First-principles data

Crystal; Symmetry; Case; experiment; Method; Remark; Result
Pd3Ga; P4/mbm; -; -; r2SCAN; metallic, and in good metals electrons carry most of the heat; "bulk over shear modulus 3.06; longitudinal sound speed 4.70 km/s; transverse sound speed 2.24 km/s; mean sound speed 2.52 km/s; Debye temperature 306 K; minimum lattice thermal conductivity 0.85 W/(m K)"
Ca8Rh2Pd; Cm; -; -; r2SCAN; -; calculated band gap 0.00 eV
Zr8Pt3Ag; P4/mmm; -; -; r2SCAN; metallic, and in good metals electrons carry most of the heat; "bulk over shear modulus 2.47; longitudinal sound speed 4.62 km/s; transverse sound speed 2.37 km/s; mean sound speed 2.66 km/s; Debye temperature 290 K; minimum lattice thermal conductivity 0.70 W/(m K)"
ordered In0.5Ga0.25Al0.25P; Cm; -; -; HSE06; -; mean distance from P to its 4 nearest neighbours 2.462 Å
Co2Ni3Ir; Cmmm; -; -; r2SCAN; -; formation energy -0.01 eV/atom
Gd2W2O9; P-1; at 600 K; -; r2SCAN; -; "frequency below which heat is carried (50%) 48 cm-1; frequency below which heat is carried (90%) 334 cm-1"
SeO3; P-42_1c; at 2 gigapascals; SeO3 (P-421c) at ambient pressure: volume = 15.32 Å³/atom (diffraction); r²SCAN+D3(BJ); -; volume 13.4 Å³/atom
ordered ScTiSb0.5As0.5; I4mm; -; -; r2SCAN; -; "electrons per atom (filled shells, Sc 3d) 2.0; band centre from the Fermi level (filled shells, Sc 3d) -1.73 eV; electrons per atom (filled shells, Ti 3d) 3.0; band centre from the Fermi level (filled shells, Ti 3d) -1.51 eV; electrons per atom (filled shells, Sb 5s) 1.5; band centre from the Fermi level (filled shells, Sb 5s) -10.30 eV"
Ta3V7Si6; P-62m; -; -; r2SCAN; -; "nearest neighbours (V–V) 2.42 Å; nearest neighbours (V–Si) 2.52 Å; nearest neighbours (Ta–Si) 2.57 Å"
AgNiSb2; P-3m1; -; -; r2SCAN; -; "resistivity from phonons at 300 K (in the basal plane) 9.878 μΩ cm; resistivity from phonons at 300 K (along c) 20.55 μΩ cm; electron-phonon coupling constant λ 0.308; electrons' mean free path at 300 K 12.77 nm"
Hf4Co2Ga5; P2/m; -; -; r2SCAN; -; formation energy -0.46 eV/atom
Kr; Fm-3m; at 6 gigapascals; Kr (solid, Fm-3m) at ambient pressure: band gap = 11.6 eV (single crystal); HSE06+D3; -; calculated smallest direct gap 9.173 eV